crystal  space group  theory  result  experiment
Ni3Ga4  Ia-3d, cubic  r2SCAN  volume 13.0 A^3/atom  volume = 13.27 Å³/atom (diffraction)
Na2ZnP2O7  P42/mnm, tetragonal  r2SCAN  me* 0.50 m_0  -